DFT results

Experimentally, ZrO2 (tetragonal, P42/nmc) at ambient pressure has a highest zone-centre phonon of 648 cm⁻¹ (powder, Raman spectroscopy). When t-ZrO2 (external pressure of 7.5 GPa) is calculated with DFT (PBEsol) (remark: without LO-TO splitting), the highest zone-center phonon is 675 cm⁻¹.

Experiment gives unstrained LiZnP (F-43m) a highest zone-centre phonon of 363 cm⁻¹ (Raman scattering). We ran DFT (PBEsol) on half-Heusler LiZnP (-0.5% strain applied along the [001] axis) (remark: without LO-TO splitting) and found that its highest zone-center phonon is 389 cm⁻¹.

When VMoC (space group R3m, rhombohedral) is calculated with DFT (PBEsol), the volume is 11.5 Å³ per atom.

When PbMo2O6 (space group P4/mmm, tetragonal) (wavelength: 633, thickness: 10) is calculated with DFT (PBEsol), the least plasma energy over polarisations is 2.24 eV, the ratio of the second-greatest to the greatest of the three principal plasma energies is 1, the width of the clear window above the lowest plasmon is 0.82 eV, the reflectance at 633 nm is 15 %, the plasmonic quality −ε1/ε2 at 633 nm is 0.00 and the lightness L* is 43.

We ran r2SCAN meta-GGA on Li2BaPd2 (space group P4/mmm) and found that its resistivity at 300 K of a square wire 8 nm wide in r2SCAN is 20.6 μΩ cm.

When PbGaSnH (space group P3m1, trigonal) is calculated with MACE-MPA-0 (machine-learned potential), the lowest optical phonon at the zone centre (negative if imaginary) is -45.03 cm⁻¹.

When MoTeO5 (space group C2, monoclinic) is calculated with r2SCAN+rVV10, the formation energy is -1.66 eV per atom.

When KIO3 (space group Pna2_1, orthorhombic) is calculated with r2SCAN meta-GGA, the largest coupling of a longitudinal thickness vibration is 19.6 %, the largest longitudinal piezoelectric strain coefficient is 22.4 pC/N, the largest longitudinal piezoelectric stress coefficient is 0.87 C/m², the largest transverse coefficient e31,f of a clamped film is 0.47 C/m², the largest longitudinal piezoelectric voltage coefficient is 231.6 mV m/N and the largest harvesting figure e31,f²/ε is 2.5 GPa.

In the lab, YC2 (CaC2 type, I4/mmm) at ambient pressure shows a density of 4.528 g/cm³. In the lab, YC2 (I4/mmm) at ambient pressure shows a = 3.664, c = 6.169 Å (diffraction). When tetragonal YC2 (external pressure of 12 GPa) is calculated with r2SCAN meta-GGA, the lattice constant a is 3.551 Å, the lattice constant c is 6.073 Å, the density is 4.896 g/cm³, the mean distance to the nearest neighbour is 1.656 Å, the shortest distance from Y to its first shell of neighbours is 2.393 Å and the longest distance from Y to its first shell of neighbours is 2.593 Å.

We ran r2SCAN+D4 on AlGeTe3 (space group P-31m, trigonal) and found that its electron effective mass is 0.37 electron masses.

We ran r2SCAN meta-GGA on Na2Pb2O3 (space group I213) and found that its electron effective mass is 0.39 electron masses.

When Na2Au (space group I4/mcm, tetragonal) is calculated with DFT (PBEsol), the formation energy is -0.22 eV per atom.

We ran r2SCAN meta-GGA on EuRhAs (space group Pnma, orthorhombic) and found that its shear modulus is 43 GPa and its Young's modulus is 110 GPa.

As measured, Cs2Ag2SnS4 (orthorhombic) has a band gap of 2.72 eV. When Cs2Ag2SnS4 (space group P2/c, monoclinic) is calculated with r2SCAN meta-GGA, the calculated band gap is 2.17 eV.

Measurements on unstrained InP (F-43m) find a volume of 25.27 Å³/atom (diffraction). We ran Vashishta (force field) on ZB InP (+0.75% (001) biaxial strain) and found that its volume is 25.4 Å³ per atom.

When K2LiP (space group Cmcm, orthorhombic) is calculated with PBEsol, with the gap widened to HSE06's, the electronic permittivity with the gap widened to HSE06's is 5.2 and the static permittivity with the gap widened to HSE06's is 12.2.

We ran r2SCAN+rVV10 on K3TcO2(CN)4 (space group P-1, triclinic) (remark: without LO-TO splitting) and found that its highest zone-center phonon is 2193 cm⁻¹.

We ran r2SCAN meta-GGA on NiAg (space group I4_1/amd, tetragonal) and found that its density of states within about 0.2 eV of the Fermi level is 1.006 states/eV per atom, its mean Fermi velocity is 2.654 10⁵ m/s, its spin polarisation near the Fermi level is -70.02 % and its largest spin moment on one atom is 0.602 μB.

When ordered BeSe0.5S0.5 (space group I-42d, tetragonal) is calculated with r2SCAN+rVV10, the formation energy is -1.08 eV per atom.

We ran r2SCAN meta-GGA on GaInN2 (space group R-3m) and found that its hole mass (harmonic mean over directions) is 0.607 m_e.

We ran r2SCAN+rVV10 on K2MgCl4 (space group I4/mmm, tetragonal) and found that its density is 2.18 g/cm³, its energy above competing phases is 14 meV/atom and its cohesive energy is 3.55 eV/atom.

We ran spin-polarised G0W0@r2SCAN on CrSbO4 (space group Cmmm) (start: r²SCAN) and found that its margin from the conduction edge up to the lowest empty d level by G0W0 from r2SCAN is 0.02 eV.

When Ni3B4As4 (space group P-43m, cubic) is calculated with DFT (PBE), the density is 6.28 g/cm³, the energy above competing phases is 688 meV/atom, the cohesive energy is 4.20 eV/atom and the states at Fermi level is 0.39 per eV per atom.

Experiment gives NaNbO3 (Pbcm) a volume of 11.89 Å³/atom (diffraction). When T1-phase NaNbO3 (space group Cmcm, orthorhombic) is calculated with DFT (PBE), the volume is 12.1 Å³ per atom.

We ran LDA (VWN) on MoTi2N3 (space group I4/mmm, tetragonal) and found that its density of states within about 0.2 eV of the Fermi level is 0.502 states/eV per atom.

When unstrained BAs (F-43m) is measured, the volume is 13.63 Å³/atom (diffraction). When cubic BAs (space group F-43m) (+3% uniaxial strain along [111]) is calculated with MACE-MPA-0 (machine-learned potential), the volume is 14.1 Å³ per atom.

We ran MACE-MPA-0 (machine-learned potential) on Ir2Sb (space group Fm-3m) (remark: without LO-TO splitting) and found that its highest zone-center phonon is 202 cm⁻¹.

We ran DFT (PBE) on the (101) surface of theta-Al2Cu (space group I4/mcm) (9.5 Å film) and found that its work function is 4.52 eV.

We ran r2SCAN+rVV10 on RbPt2Se3 (space group R-3m) and found that its share of the heat-carrying phonons' scattering that is by four-phonon collisions at 300 K by the Boltzmann equation in r2SCAN is 10 % and its lattice thermal conductivity in its best direction at 300 K by the Boltzmann equation in r2SCAN is 3.72 W/(m K).

When AuCN (space group P6mm, hexagonal) is calculated with HSE06 hybrid DFT, the calculated least direct gap is 2.22 eV.

We ran r2SCAN meta-GGA on NaCuCl2 (space group R-3m, rhombohedral) and found that its volume is 26.1 Å³ per atom.

We ran r2SCAN meta-GGA on chalcopyrite-type CuPN2 and found that its electronic permittivity by r2SCAN is 6.07.